{"compound": "AgZnF6", "space_group": "R-3, rhombohedral", "method": "r2SCAN", "linear pressure coefficient of E_g [meV/GPa]": -32.2, "theoretical band-gap deformation potential dE_g/d ln V [eV]": 0.81, "theoretical hydrostatic deformation potential of the lowest direct gap (dE/d ln V) [eV]": -0.21, "logarithmic volume derivative of the magnetic moment": -0.38, "modulus of hydrostatic compression [GPa]": 25.2}
{"compound": "(1 2 1)-oriented PbCuO2 surface", "space_group": "Imma, orthorhombic", "method": "r2SCAN", "E_surf [J/m^2]": 0.63}
{"compound": "ScPt2In", "space_group": "P4/mmm, tetragonal", "method": "HSE06", "minimum optical phonon frequency ω_min at the Γ point (imaginary modes negative) [1/cm]": 87.62}
{"compound": "Ba3Te2S", "space_group": "P-3m1, trigonal", "method": "r²SCAN+rVV10", "bulk modulus [GPa]": 36}
{"compound": "Pt8NiPd", "space_group": "P4/m, tetragonal", "method": "rev-vdW-DF2", "net magnetic moment μ [μ_B/atom]": 0.15}
{"compound": "NiIr", "space_group": "P-6m2, hexagonal", "method": "r2SCAN", "NN Ni–Ir separation [Å]": 2.59}
{"compound": "NiCu3Al6", "space_group": "P3m1, trigonal", "method": "r2SCAN", "elastic shear modulus [GPa]": 76.6, "E-modulus [GPa]": 191, "negative ratio of transverse to axial strain": 0.25, "calculated density [g cm⁻³]": 4.79, "modulus of hydrostatic compression [GPa]": 125, "universal elastic anisotropy (A_U)": 0.38}
{"compound": "Mg14MnBi", "space_group": "P-6m2", "system": "neutral Mn-on-Mg antisite (next to 1 Bi, 10 Mg and 1 Mn), 32-atom cell, from the pure elements", "method": "HSE06", "remark": "doubtful: it includes the strain energy of another functional's geometry", "E_f [eV]": 0.26}
{"compound": "Y11Mg9Ag4", "space_group": "Cmmm, orthorhombic", "method": "r2SCAN", "mean atoms-in-molecules (AIM) basin volume for Y [Å³]": 21.8, "mean atoms-in-molecules (AIM) basin volume for Mg [Å³]": 25.9, "mean atoms-in-molecules (AIM) basin volume for Ag [Å³]": 39.9}
{"compound": "CsAuC2", "space_group": "P4/mmm", "method": "r2SCAN", "remark": "without LO-TO splitting", "highest Γ-point phonon frequency [1/cm]": 2021, "experiment": "highest zone-centre phonon 1993 cm⁻¹ (powder, Raman)"}
{"compound": "RhAsO4", "space_group": "I41md, tetragonal", "method": "HSE06 + SOC", "intrinsic S at T = 900 K (DOS scattering model) [μV K⁻¹]": -834}
{"compound": "MnZn6CoN2", "space_group": "I4/mmm, tetragonal", "method": "PET-OMat-S (machine-learned potential)", "cell volume per atom [Å^3/atom]": 13.1}
{"compound": "MnCo5Zn2", "space_group": "I4/mmm, tetragonal", "method": "r2SCAN", "bulk modulus [GPa]": 167}
{"compound": "Ba3CaSn2O6", "space_group": "P-3m1, trigonal", "system": "hole carriers", "method": "r²SCAN + SOC", "maximum power factor per unit relaxation time (PF/τ) at room temperature [×10¹⁰ W/(m K² s)]": 3.9, "maximum power factor per unit relaxation time (PF/τ) at 600 K [×10¹⁰ W/(m K² s)]": 9.6, "maximum power factor per unit relaxation time (PF/τ) at 900 K [×10¹⁰ W/(m K² s)]": 15}
{"compound": "LiCd8Be6AlTe16", "space_group": "P-4, tetragonal", "method": "r²SCAN+rVV10", "E_f [eV atom⁻¹]": -0.51}
{"compound": "Ca6Ag2N", "space_group": "P21/c", "method": "r2SCAN", "E_f [eV atom⁻¹]": -0.45}